DFT results

Formula	Symmetry	observed	Method	Result
SrZrO3	P4/mbm	SrZrO3 (Pnma): Poisson's ratio 0.25, density 5.45 g/cm³, bulk modulus 157 GPa (powder, quoted from McKnight et al. and Knight and Bull); SrZrO3 (perovskite, Pnma): Young's modulus 169.5 GPa (ceramic, pressureless sintered, nanoindentation)	r2SCAN	shear modulus 97.8 GPa; Young modulus 243 GPa; Poisson's ratio 0.24; crystallographic density Dx 5.40 g/cm^3; bulk modulus −V(∂P/∂V) 155 GPa; universal anisotropic index 0.14
NbTa₂S₆	C2/m	-	r2SCAN+rVV10	shear modulus 26.2 GPa; Young modulus 66.1 GPa; Poisson's ratio 0.26; crystallographic density Dx 5.96 g/cm^3; bulk modulus −V(∂P/∂V) 37.3 GPa; universal anisotropic index 9.0
FeRh4Ir4	I4/mmm	-	r2SCAN	shear modulus 171 GPa; Young modulus 433 GPa; Poisson's ratio 0.26; crystallographic density Dx 16.6 g/cm^3; bulk modulus −V(∂P/∂V) 304 GPa; universal anisotropic index 0.33
BiCoTi	F4̄3m	-	r2SCAN	shear modulus 62.2 GPa; Young modulus 162 GPa; Poisson's ratio 0.30; crystallographic density Dx 9.77 g/cm^3; bulk modulus −V(∂P/∂V) 136 GPa; universal anisotropic index 0.33
hexagonal lithium potassium sulfate	-	density 2.393 g/cm³	r2SCAN	shear modulus 20.2 GPa; Young modulus 51.7 GPa; Poisson's ratio 0.28; crystallographic density Dx 2.40 g/cm^3; bulk modulus −V(∂P/∂V) 39.4 GPa; universal anisotropic index 0.29
Ag2CdSiTe3Se	P1	-	r2SCAN+rVV10	shear modulus 13 GPa; Young modulus 36 GPa
HfSc₃N₄	Cmmm	-	r2SCAN	shear modulus 181 GPa; Young modulus 430 GPa
tetragonal CoLa₂O₄	I4/mmm	-	r2SCAN+U	shear modulus 72 GPa; Young modulus 186 GPa
Na2V3O7	C2/m	-	r2SCAN	shear modulus 86 GPa; Young modulus 213 GPa
InRb₆P₃S₁₄	C2/c	-	r2SCAN+rVV10	shear modulus 9.9 GPa; Young modulus 25.2 GPa; Poisson's ratio 0.28; crystallographic density Dx 2.93 g/cm^3; bulk modulus −V(∂P/∂V) 18.6 GPa; universal anisotropic index 0.37
AlZn₂PdRh₂Zr₃	Amm2	-	r2SCAN	shear modulus 40.9 GPa; Young modulus 112 GPa; Poisson's ratio 0.37; crystallographic density Dx 8.06 g/cm^3; bulk modulus −V(∂P/∂V) 148 GPa; universal anisotropic index 2.2
YMnGeO5	P-1	-	r2SCAN+U	shear modulus 58.4 GPa; Young modulus 154 GPa; Poisson's ratio 0.32; crystallographic density Dx 5.20 g/cm^3; bulk modulus −V(∂P/∂V) 141 GPa; universal anisotropic index 0.94
ordered In₀.₆Ga₀.₄	P4/mbm	-	r2SCAN	shear modulus 6.9 GPa; Young modulus 19.7 GPa; Poisson's ratio 0.43; crystallographic density Dx 6.88 g/cm^3; bulk modulus −V(∂P/∂V) 45.4 GPa; universal anisotropic index 0.59
Sn₃GaPd₄Y₂	P4̄m2	-	r2SCAN	shear modulus 23.0 GPa; Young modulus 64.6 GPa; Poisson's ratio 0.40; crystallographic density Dx 8.23 g/cm^3; bulk modulus −V(∂P/∂V) 108 GPa; universal anisotropic index 0.28
LiO₂ (lithium superoxide)	Pbca	-	r2SCAN	shear modulus 27.5 GPa; Young modulus 71.2 GPa; Poisson's ratio 0.29; crystallographic density Dx 2.29 g/cm^3; bulk modulus −V(∂P/∂V) 56.9 GPa; universal anisotropic index 1.9